First-principles data

We ran r²SCAN on Au$_4$P$_8$Si (I4$_1$/a) and found that its η of the EFG at Si is 0.00.
When C14H15Br2NO (P-1) is calculated with r2SCAN+rVV10, the volume is 9.7 Å3/atom.
We ran r²SCAN on Hf$_3$IrO$_{12}$Sr$_4$ (P$\bar{1}$) and found that its heat of formation is -3.19 eV atom⁻¹.
We ran r²SCAN on CoMnSb (P4/nmm) and found that its reflection dip wavelength λ$_{dip}$ is 530 nm and its reflectance R(λ$_{dip}$) is 42 %.
When Ca$_3$Ga$_2$Pd$_6$ (Im$\bar{3}$m) is calculated with r²SCAN, the small-sphere absorption in water over the 400–700 nm range is 24 μm²/μm³ and the small-sphere absorption in water over the 700–1350 nm range is 7.2 μm²/μm³.
When DyZn (Pm$\bar{3}$m) is calculated with r²SCAN (remark: metallic, and in good metals electrons carry most of the heat), the ratio of bulk modulus to shear modulus is 1.92, the speed of longitudinal sound waves is 3.61 km s⁻¹, the transverse wave speed c$_T$ is 2.00 km s⁻¹, the mean sound velocity v$_m$ is 2.23 km s⁻¹, the Θ$_D$ is 236 K and the lower limit of lattice thermal conductivity is 0.54 W/m-K.
We ran r2SCAN+U on AcO$_{12}$Pu$_3$Tl$_2$ (C2/m) and found that its spin contribution to the total magnetic moment with SOC is 0.97 μB per formula unit.
When CaN$_2$Si (I$\bar{4}$2d) is calculated with an estimate of Ce³⁺'s light (PBEsol ΔSCF and a learned potential's force constants), the estimated Ce³⁺ Stokes shift is 0.20 eV and the estimated spectral width of each of the two luminescence bands of trivalent cerium at 300 K is 181 meV.